Calculated properties

PBEsol gives infinite-layer nickelate NiGdO2 (under an applied pressure of 12 GPa) a length of lattice vector a of 3.760 Å, a unit-cell parameter c of 3.063 Å, a crystal density of 9.511 g/cm^3, an average nearest-neighbour interatomic distance of 2.016 Å, a shortest Ni nearest-neighbour distance of 1.880 Å and a longest Ni–neighbour distance in the first coordination sphere of 1.880 Å.
PET-MAD-S 1.6 (machine-learned potential) predicts that NbTiSiC (P6_3mc) (remark: without LO-TO splitting) has a highest-frequency Γ mode without LO–TO splitting of 618 cm-1.
r2SCAN+rVV10 predicts that SrBa2S3 (Immm) has a number of 5p electrons per barium atom in filled states of 6.0, a VBM-referenced center of mass of the occupied Ba 5p partial DOS of -11.48 eV, a number of 3p electrons per sulfur atom in filled states of 5.5 and a VBM-referenced center of mass of the occupied S 3p partial DOS of -0.85 eV.
r2SCAN gives the (0 1 -1) face of AuAgF5 (P-1) (top layer F, then F and AgAuF, from the bulk band edges) an E_vac − E_VBM of 8.10 eV.
r2SCAN gives V2SrO6 (C2/m) a conduction-band effective mass of 3.00 m_e.
r2SCAN predicts that PdMnSc2C (P4/mmm) has a Weiss temperature of -616 K.
r2SCAN+rVV10 predicts that C13H6Br2ClN2O3Re (P-1) has an absolute value of eQV_zz/h at the chlorine nucleus of 25.9 MHz and a highest NQR transition frequency for Cl of 13.0 MHz.
HISS predicts that monoclinic FeAsO4 (remark: not the ground state) has a highest spin magnetic moment among all atomic sites of 4.166 Bohr magnetons. Experimentally, it has an ordered moment of 4.01 μB (for Fe, 4.2 K, time-of-flight neutron powder diffraction).